revPBE predicts that TaSiC2 [P-4m2] has a density of states within about 0.2 eV of the Fermi level of 0.240 states/eV per atom.

r2SCAN meta-GGA gives CaBe2P2 [P-3m1] a volume of 16.1 Å³/atom.

r2SCAN meta-GGA gives chromium trioxide (CrO3) [Ama2] a density of 2.82 g/cm³ and a cohesive energy of 4.64 eV/atom. In the lab, it shows a density of 2.82 g/cm³ (single crystal, X-ray density, X-ray diffraction) and a cohesive energy of 1733.6 kJ/mol (standard enthalpy of atomisation at 298 K).

PBE+D3(BJ) gives a 2D slab of bismuthinite (bismuth sulfide) (2 ML) a mean electron effective mass of 0.26 m_e.

PBEsol+DMFT at 600 K, paramagnetic predicts that CaCu2MnO6 [C2/m] (double counting: following, kelvin: 600) has a paramagnet's gap by DMFT of 1.9 eV, a paramagnet's largest lasting local moment along one axis by DMFT of 3.0 μB and a largest instantaneous local moment along one axis by DMFT of 3.16 μB.

r2SCAN meta-GGA predicts that Zr2Fe3Si [P63/mmc] has a largest atomic moment of 2.23 μB, a magnetisation of 0.59 T, a size of the spin polarisation at Fermi level of 31 % and a lead of parallel spins over the best other order of 9 meV per magnetic atom.

r2SCAN meta-GGA predicts that cobalt phosphosulfide (CoPS) [P21/c] has a density of 5.02 g/cm³, an energy above competing phases of -93 meV/atom and a cohesive energy of 4.30 eV/atom. Measurements on CoPS (pyrite-type derivative) find a density of 5.08 g/cm³ (298 K, tetragonal, X-ray density).

HSE06 hybrid DFT predicts that C2Cl6 [R-3] has a calculated least direct gap of 6.11 eV.

r2SCAN meta-GGA gives ordered Ca2Mg0.5Hg2.5 [P4/mmm] a density of 7.81 g/cm³, an energy above competing phases of 15 meV/atom, a cohesive energy of 1.77 eV/atom and a states at Fermi level of 0.51 per eV per atom.

r2SCAN+D4 predicts that Si3BrCl6 [R-3] has a volume of 27.1 Å³/atom.

r2SCAN meta-GGA gives PbMg2P2 [P-3m1] a volume of 22.7 Å³/atom.

r2SCAN meta-GGA predicts that dinickel silicide (Ni2Si) [I4/mmm] has a density of states within about 0.2 eV of the Fermi level of 0.439 states/eV per atom and a mean Fermi velocity of 6.066 10⁵ m/s.

r2SCAN meta-GGA gives Tl2GaTe3O12 [R-3m] a net magnetic moment of 0.06 μB/atom.

DFT (PBEsol) predicts that ZnO [F-43m] (-1.2% uniaxial strain along [110]) has a Poisson's ratio (Hill average) of 0.381, a longitudinal speed of sound in a polycrystal of 5.897 km/s, a transverse speed of sound in a polycrystal of 2.583 km/s and an elastic Debye temperature of 382.1 K. In the lab, unstrained ZnO (P63mc) shows a longitudinal speed of sound of 6350 m/s, or 6.35 km/s and a transverse speed of sound of 2.84 km/s (Voigt-Reuss-Hill average of measured elastic constants). In the lab, unstrained ZnO (wurtzite, P63mc) shows a Debye temperature of 416 K (calorimetric, low-temperature limit). In the lab, unstrained ZnO (zincite, P63mc) shows a Poisson's ratio of 0.357.

DFT (PBEsol) predicts that Pb4Te3Se [Pm-3m] has a volume of 32.1 Å³/atom.

r2SCAN meta-GGA gives cadmium azide (Cd(N3)2) [R-3m] a calculated band gap of 3.37 eV.

DFT (PBE) predicts that L11 CuPt [R-3m] (remark: without LO-TO splitting) has a highest zone-center phonon frequency of 242 cm-1.

r2SCAN+rVV10 predicts that HfP2S7 [C2] has a density of 2.94 g/cm³, an energy above competing phases of 20 meV/atom and a cohesive energy of 4.23 eV/atom.

DFT (PBE) predicts that BiK3O4 [P-1] has a formation energy of -1.30 eV/atom.

r2SCAN meta-GGA gives Tc3B4C [P-6m2] (wavelength: 633, thickness: 10) a chroma C* of 5, a share of sunlight that a flat surface absorbs of 52 %, a share of daylight that a film 10 nm thick passes of 22 % and a width of the hyperbolic range of photon energy of 0.00 eV.

DFT (PBEsol) predicts that ScBC [P-6m2] (wavelength: 633, thickness: 10) has a chroma C* of 2, a share of sunlight that a flat surface absorbs of 42 %, a transmittance of daylight through a film 10 nm thick of 25 %, a width of the hyperbolic range of photon energy of 0.00 eV and a contrast of the reflectance between polarisations at 633 nm of 3 points.

HSEsol gives Au3FrS2 [C2] a net magnetic moment of 0.00 μB/atom.

r2SCAN+rVV10 gives BaIn2Te4 [P4/nbm] a volume of 37.5 Å³/atom.

MEAM (force field) predicts that B1 niobium carbide (under 4 GPa) has a volume of 11.7 Å³/atom. Measurements on NbC (Fm-3m) at ambient pressure find a volume of 11.16 Å³/atom (diffraction).

r2SCAN meta-GGA predicts that Zr4CoS8 [Pm] has a density of 4.08 g/cm³, an energy above competing phases of 19 meV/atom and a cohesive energy of 5.57 eV/atom.

r2SCAN meta-GGA predicts that ordered Zn2NBr0.5Cl0.5 [P21] has a calculated band gap of 2.51 eV.

DFT (PBEsol) gives half-Heusler hafnium nickel tin [F-43m] a lowest optical phonon at the zone centre (negative if imaginary) of 173.0 cm⁻¹, a mean lattice thermal conductivity at 300 K of 18.66 W/(m K) and a mean lattice thermal conductivity at 300 K with a single isotope of each element of 19.40 W/(m K). Experimentally, it has a thermal conductivity of 6.7 W/(m K) (half-Heusler, 298 K).

r2SCAN meta-GGA gives tin selenide (SnSe) [P63mc] a calculated band gap of 0.31 eV. In experiments on SnSe (orthorhombic GeS type, Pnma), the band gap is 0.9 eV.

PBE0 gives Li3As [Fm-3m] a calculated smallest direct gap of 4.053 eV.

r2SCAN+U gives LaAcNiGaO6 [Cm] a volume of 11.9 Å³/atom.

r2SCAN+rVV10 gives InTe [P-3m1] a calculated Kane energy of the transition across the least direct gap of 2.59 eV.

r2SCAN+rVV10 predicts that VTa2S6 [Cm] has a net magnetic moment of 0.00 μB/atom.